For cobalt, the first electron affinity is 0.66 eV. What is the first electron affinity of nickel? It is 1.16 eV. The first electron affinity of copper is 1.24 eV. The first electron affinity of zinc is not positive, as its atom forms no stable anion.